Simulation summary

Within r2SCAN+rVV10, the (11-2) surface of As4S4 (C2/c) is found to have a surface energy per unit area of 0.18 J m⁻². Within r2SCAN+rVV10, a cubic Co2MnSi(111)/orthorhombic Pd3Te2(110) junction is found to have an ideal work of separation of 3.24 J m⁻², a shortest film–substrate distance of 2.55 angstrom and a work function of Co2MnSi minus that of Pd3Te2 of -0.88 eV. AsIrLi2 (F-43m, cubic) was studied in r2SCAN, where its bulk modulus B equals 116 GPa. C12H10Cl2CsN2O4 (P-1) was studied in r2SCAN+rVV10 shifted to the HSE06 gap, where its real part of the refractive index at 589 nm with the electric field 16° off the a axis equals 1.31, its refractive index at 589 nm for light polarized at 24° to b equals 2.07 and its index of refraction at 589 nm for light polarized 38° from the c-axis equals 2.34. Within rev-vdW-DF2, a sheet of TaMoReS6 (Cm) (1 layer) is found to have a cleaving energy of 0.37 J m⁻². Cu5PZn (P4/mmm, tetragonal) was studied in r2SCAN, where its Re(ε) at 633 nm equals -10 and its ε_2 at 633 nm equals 11. Te4Ti (P4/mcc, tetragonal) was studied in PBEsol + spin-orbit coupling, where its median phonon energy weighted by contribution to the resistivity at 77 K equals 8.7 meV. Within r2SCAN, B3Nb (R-3m, rhombohedral) is found to have a density ρ of 5.244 g/cm³, a mean nearest-neighbour distance of 1.895 angstrom, an a of 5.255 angstrom, a unit cell dimension c of 9.958 angstrom and a mean Nb-site bond distance (CN = 12) of 2.415 angstrom. Within HSE06, LaFeCoC2 (I-4m2) is found to have a calculated electronic band gap of 0.00 eV. Within r2SCAN+rVV10, C10H16Cu3N10Zn (P-1, triclinic) is found to have an electric field gradient V_zz at Zn of -2.11 ×10²¹ V/m², an EFG asymmetry parameter η at the Zn site of 0.76, a Zn quadrupolar coupling magnitude of 6.22 MHz and a highest-frequency Zn NQR line of 1.71 MHz. Within r2SCAN with HSE06 band edges, an O_P center in BBa3O3P (P6_3/mmc, hexagonal) is found to have a ZPL (h⁺ capture at q = 0) of 1.34 eV, a Franck-Condon shift d_FC for capture of a hole by a center of charge 0 of 0.73 eV, a mean phonon energy ħω for hole capture at q = 0 of 29 meV, a lower-bound estimate of the Huang–Rhys parameter S for hole trapping in charge state 0 of 25.2 and an emission maximum assuming radiative hole capture by a center of charge 0 of 0.61 eV. Within r2SCAN, BiIn2SbO8 (Cmmm) is found to have a total (electronic + ionic) dielectric constant of 13.4. A Mg_Ga center in AsCuGa2S2 (I-4m2, tetragonal) was studied in HSE06, where its ε(0/−) − E_v equals 0.07 eV and its E_c − ε(0/−) equals 1.09 eV. GeSc2Te4 (R-3m, rhombohedral) ((0001)-plane biaxial strain: +0.5%) was studied in rVV10, where its V/N equals 30.3 Å^3/atom. Within r2SCAN, BaCuZn2 (R-3m, rhombohedral) is found to have a ρ_0λ within the basal plane of 10.41 10⁻¹⁶ Ω m² and an out-of-plane (c-axis) ρλ product of 26.03 10⁻¹⁶ Ω m². LaSc3Te6 (P2_1/m, monoclinic) was studied in r2SCAN+rVV10 shifted to the HSE06 gap, where its calculated absorption onset relative to the band gap equals 0.52 eV, its direct-transition absorption onset at α = 10 × 10⁴ cm⁻¹ equals 1.84 eV, its direct absorption coefficient at 589 nm equals 20 per μm and its ideal solar cell efficiency η (thickness L = 0.5 μm, direct absorption) equals 11.6 %. As2OS2 (P-1, triclinic) was studied in r2SCAN+D4, where its total magnetic moment per atom equals 0.00 Bohr magnetons per atom. In experiments on TiC (Fm-3m), the volume is 10.13 Å³/atom (diffraction). TiC (I4/mmm) was studied in BEEF-vdW, where its V/N equals 10.2 Å^3/atom. Within r2SCAN + spin-orbit coupling, electrons in Bi2FO4Y (P4/mmm, tetragonal) is found to have a Seebeck coefficient at 600 K and a carrier concentration of 1e+18 cm⁻³ of -434 μV K⁻¹, a Seebeck coefficient at 600 K and a carrier concentration of 1e+19 cm⁻³ of -241 μV K⁻¹ and a Seebeck coefficient at 600 K and a carrier concentration of 1e+20 cm⁻³ of -87 μV K⁻¹. AlMn3Zr2 (C2/m, monoclinic) was studied in r2SCAN, where its stiffness coefficient c11 equals 194 GPa, its stiffness coefficient c12 equals 31.9 GPa, its stiffness coefficient c13 equals 38.1 GPa, its stiffness coefficient c22 equals 181 GPa, its stiffness coefficient c23 equals 38.6 GPa and its stiffness coefficient c33 equals 214 GPa. Ca2Ti3O8 (C2/m) was studied in r2SCAN, where its electron mass 6° off the c-axis equals 1.6 m0, its electron effective mass along the b axis equals 1.9 m0 and its electron eff. mass (6° off the (100) normal) equals 6.2 m0. Na2O3Re (P6_3/mcm, hexagonal) (T = 300 K) was studied in r2SCAN, where its κ_L along a equals 3.4 W/mK, its lattice thermal conductivity κ_l in the b direction equals 3.4 W/mK and its κ_ph ∥ c equals 2.8 W/mK. cubic titanium nickel tin (100)/cubic magnesium selenide (100) was studied in r2SCAN+rVV10 with HSE06 band edges, where its valence band offset ΔE_v (positive if lower in MgSe) equals 1.54 eV and its conduction band offset ΔE_c (positive if lower in MgSe) equals -0.397 eV. A P_N center in sinoite (disilicon dinitride oxide) was studied in r2SCAN with HSE06 band edges (remark: further charges may be stable), where its ZPL (h⁺ capture at q = -2) equals 5.42 eV, its Franck-Condon shift d_FC for capture of a hole by a center of charge -2 equals 2.75 eV, its emission maximum assuming radiative hole capture by a center of charge -2 equals 2.67 eV and its photoluminescence linewidth at 300 K for recombination of a valence-band hole with the defect in charge state -2 equals 0.94 eV.